Computed values

Cs<sub>3</sub>Mn<sub>2</sub>Cl<sub>2</sub>F<sub>5</sub> (I4/mmm) was studied in HSE06, where its calculated minimum vertical gap between the valence and conduction bands equals 5.88 eV.
Within HSE06, K2Pd(SO4)2 (P-1) is found to have a calculated minimum vertical gap between the valence and conduction bands of 3.74 eV and a calculated E<sub>gap</sub> with SO coupling of 3.68 eV.
Zr<sub>3</sub>O<sub>3</sub>N<sub>2</sub> (Cmcm) was studied in HSE06, where its calculated minimum vertical gap between the valence and conduction bands equals 4.21 eV and its calculated E<sub>gap</sub> with SO coupling equals 4.08 eV.
Within HSE06, Na2BiInTe4 (R-3m) is found to have a calculated minimum vertical gap between the valence and conduction bands of 1.30 eV and a calculated E<sub>gap</sub> with SO coupling of 0.69 eV.
chalcopyrite BeSnAs2 (I-42d) was studied in HSEsol, where its calculated minimum vertical gap between the valence and conduction bands equals 1.43 eV, its calculated E<sub>gap</sub> with SO coupling equals 1.14 eV, its density equals 5.33 g/cm^3 and its ΔE vs. competing phases equals -66 meV/atom.
Within HSE06, K<sub>2</sub>Ir(NH<sub>3</sub>)Cl<sub>5</sub> (Pnma) is found to have a calculated minimum vertical gap between the valence and conduction bands of 3.55 eV, a calculated E<sub>gap</sub> with SO coupling of 3.37 eV and a calculated E<sub>g</sub>^dir (with SOC) of 3.37 eV.
tolbachite (CuCl2) (C2/m) was studied in GGA-PBE, where its calculated minimum vertical gap between the valence and conduction bands equals 0.69 eV.
CsInCl<sub>3</sub> (I4/m) (geometry optimized at the r²SCAN+rVV10 level) was studied in B3LYP, where its calculated minimum vertical gap between the valence and conduction bands equals 3.09 eV. Experimentally, it has an optical gap of 2.9 eV (charge-ordered distorted double perovskite, 300 K, optical absorbance in diamond anvil cell).